Computed values

crystal, symmetry, functional, remark, E_f [eV per atom], experiment
Co6Zr3P5, Pmmn, r2SCAN, -, -0.94, -
In4BP5, R3m, r2SCAN, -, -0.12, -
Al2Pt, I4/mmm, PBEsol, -, -0.72, Al2Pt (Fm-3m): formation enthalpy = -252 kJ/mol (quoted from the de Boer and Pretorius compilations)
Pt4Zr2HfSb4, I-42m, HSE06, -, -1.11, -
Sc4CuAg3, P4/mmm, r2SCAN, -, -0.26, -
K5CuO2Te, P4/mmm, PBEsol, -, -1.10, -
K2Ag2NpS4, C2/m, r2SCAN, -, -1.26, -
Ni2CaO4, Pnma, r2SCAN+U, -, -1.67, -
InTi6Hf, P-6m2, mBEEF, doubtful: it includes the strain energy of another functional's geometry, -0.04, -
IrI3, R-3, HSE06, doubtful: it includes the strain energy of another functional's geometry, -0.40, -
Sc6GeSi2S3, C2/m, r2SCAN, -, -1.45, -
HgNa2SiS3Se, Cm, PBEsol, -, -0.76, -
SnCo2Sc8, C2/m, r2SCAN, -, -0.21, -
ZnV3, Cmmm, r2SCAN, -, -0.04, -
AlAc3S6, Cmc2_1, r2SCAN+rVV10, -, -2.25, -
GaZnTi4N2, P-6m2, r2SCAN, -, -1.24, -
RuPdSrO6, P312, r2SCAN, -, -1.33, -
AlScCaSiO6, C2, r2SCAN, -, -3.44, -
InNbTa, I4mm, rVV10, -, 0.11, -
Ge3SbGaTe6, R3m, r2SCAN+rVV10, -, -0.09, -
monoclinic WO3, P2_1/c, PBE+D3, D3 may have made this false, -2.16, "formation enthalpy = -200.84 kcal/mol, or -2.1773 eV/atom (298 K)"
AlZnCa, C2/m, GAM, -, 0.13, -
Hf3ZrN4, R-3m, r2SCAN, -, -1.90, -
GaAg8, I4/mmm, HSE06, -, -0.01, -
GaHgCsF6, P312, HSE06, -, -2.43, -
HfZn2O4, Cmmm, MS2, -, -2.34, -
Ru3LaSi2, P6/mmm, r2SCAN, -, -0.69, -
Mn6O7F5, P1, r2SCAN+U, -, -2.25, -
ScMnC2, P63/mmc, r2SCAN, -, -0.38, -
Zn9Cd3Tl8Te16, P2, r2SCAN, -, -0.44, -
SnTa2Ti, Cmcm, r2SCAN, -, -0.15, -
Zn3Mg2SeS4, Cmc2_1, r2SCAN, -, -1.22, -